First-principles data

Ba2Ga3Sn (Fmmm) | DFT-r2SCAN | average volume per atom: 30 Å³ per atom
Zn4(P2S6)3 (C2/m) | r²SCAN + SOC | Seebeck coefficient S of the undoped material in its most conductive direction at 900 K: 789 μV K⁻¹ | thermoelectric power of the undoped crystal along its second-best conducting axis at 900 K: -767 μV K⁻¹ | intrinsic S at T = 900 K along the principal axis with the smallest σ: 606 μV K⁻¹
Zr4Cu3 (I4/mmm), (110) surface, 11.4 Å film | DFT-PBEsol | workfunction: 4.0 eV
TiGe2 (Cmcm) | DFT-r2SCAN | average volume per atom: 16 Å³ per atom; vs experimental value: TiGe2 (Fddd): volume = 15.97 Å³/atom (diffraction)
BaIrAl4 (Pmma) | DFT (LDA) (remark: doubtful: it includes the strain energy of another functional's geometry) | E_f: -0.6 eV per atom
Pb4CdS2Se3 (R3m), pressure: 2 GPa | DFT-PBEsol | unit-cell parameter a: 4.150 Å | lattice parameter c: 50.67 Å | volumetric mass density: 8.186 g/cm^3 | mean nearest-neighbour (NN) spacing: 2.898 Å | shortest Pb–neighbor distance in the first coordination shell: 2.911 Å | longest Pb bond length in the first coordination shell: 3.009 Å
MgNbGa2 (P4/mmm) | LAK | D(E) averaged from about 0.2 eV below to about 0.2 eV above EF: 0.438 states/eV per atom | mean Fermi velocity ⟨vF⟩: 6.117 10⁵ m/s
LaNiOs (Imma) | DFT-r2SCAN | net μ_spin (SOC): 0.11 μB per formula unit
Sc3PdPtIn3 (P-6) | DFT-r2SCAN | DOS at EF with SOC: 0.52 per eV per atom
La2Pd2GeAs (P-6m2) | DFT-r2SCAN | E_f: -1.2 eV per atom
CaAg2ZrF8 (Pmmm) | DFT-r2SCAN | principal EFG component Vzz at the Zr site: -8.78 ×10²¹ V/m² | asymmetry parameter of the electric field gradient at Zr: 0.80 | modulus of the zirconium nuclear quadrupole coupling e²Qq/h: 37.4 MHz | highest Zr NQR frequency: 10.2 MHz
Fr2LiF3 (C2/m) | DFT-r2SCAN | principal EFG component Vzz at the Li site: 0.072 ×10²¹ V/m² | asymmetry parameter of the electric field gradient at Li: 0.26 | modulus of the lithium nuclear quadrupole coupling e²Qq/h: 0.070 MHz | highest Li NQR frequency: 0.035 MHz
BiGa2S4 (P4/nnc), hole self-trapping | DFT-r2SCAN | self-trapping energy: 0.29 eV | energy level above the valence band maximum: 0.89 eV | structural distortion energy ΔE_dist: 0.60 eV
Mo5CoRh6 (Immm) | r²SCAN + SOC | magneto-crystalline anisotropy energy density K_MCA: 0.12 MJ/m³ | E_MAE: 0.13 meV per magnetic atom | spin contribution to the magnetization: 0.13 T
Ba3SrO4 (Pm-3m), +1.5% shear strain between [110] and [001] | DFT-r2SCAN | lowest ω_opt(Γ) (< 0 if imaginary): -80.54 cm⁻¹ | one-third of the trace of the high-frequency dielectric tensor: 3.801 | directionally averaged long-wavelength refractive index: 1.950
Na3AuGe4 (Pmmn) | DFT-r2SCAN | mean ε2 over 800–2500 nm (interband only, no Drude term): 18
Rb2ScF5 (C2/m) | DFT-r2SCAN | elastic tensor component C44: 20.0 GPa | elastic tensor component C55: 18.0 GPa | elastic tensor component C66: 17.9 GPa | elastic tensor component C15: 0.7 GPa | elastic tensor component C25: 2.0 GPa | elastic tensor component C35: -2.5 GPa
SrCa3Mg (Pm-3m) | SCAN+rVV10 | D(E) averaged from about 0.4 eV below to about 0.4 eV above EF: 1.015 states/eV per atom
ordered HgSe0.2Te0.8 (Imm2) | Stillinger-Weber (force field) | bulk modulus K: 44 GPa
SrLaCd2Si2 (Pmma) | SevenNet-l3i5 (machine-learned potential) | lowest ω_opt(Γ) (< 0 if imaginary): -26.52 cm⁻¹
TeAsBr (P3m1) | RPA@r²SCAN | E_f: -0.3 eV per atom
CsNaSn2Sb2 (Pm) | r²SCAN+rVV10 | calculated Eg: 0.6 eV
Pu2Cl8F (P-1) | r²SCAN+rVV10 | electron effective mass: 14.00 m0
CaZnGa2Al (I-4m2), (001) in-plane biaxial strain of +3% | HISS | lowest ω_opt(Γ) (< 0 if imaginary): 81.61 cm⁻¹
defect chalcopyrite HgGa2Te4 (I-4), electrons | HSE06 + SOC | maximum PF/τ at 300 K: 6.9 ×10¹⁰ W/(m K² s) | maximum PF/τ at 600 K: 21 ×10¹⁰ W/(m K² s) | maximum PF/τ at 900 K: 40 ×10¹⁰ W/(m K² s)
La4Pd12Si (Im-3m) | DFT-r2SCAN | interband contribution to ε2 at 0.5 eV: 40 | interband contribution to ε2 at 0.75 eV: 24 | interband contribution to ε2 at 1 eV: 19 | interband contribution to ε2 at 1.25 eV: 23 | interband contribution to ε2 at 1.5 eV: 16 | interband contribution to ε2 at 2 eV: 15
copper hydride (CuH) (P63mc), (0001) in-plane biaxial strain of +1.2% | SevenNet-l3i5+D3(BJ) (machine-learned potential) | total energy per atom referenced to zero strain: 0.931 meV atom⁻¹ | average in-plane stress (tensile positive): 1.662 GPa
AgHg2InSeS3 (Cm) | PBEsol+D3(BJ) (remark: doubtful: it includes the strain energy of another functional's geometry) | E_f: -0.3 eV per atom
Li7CuMg48Sc8O64 (I4/mmm) | DFT-r2SCAN | volumetric mass density: 3.68 g/cm^3 | signed distance to the hull of all other phases (positive above): 33 meV atom⁻¹ | cohesive energy per atom: 5.42 eV per atom
Pb2CdSnSe4 (R3m) | DFT-PBEsol (remark: doubtful: the gap is so narrow that the bands may be crossed or inverted) | calculated direct band gap: 0.134 eV
TiRhPdCu (Pmmm) | DFT-r2SCAN | ρλ product along the least favorable axis: 38.0 ×10⁻¹⁶ Ω m²
Na2In2B2P4O16(OH)2 (P21/c) | DFT-r2SCAN | mh* (∥ a): 1.9 m0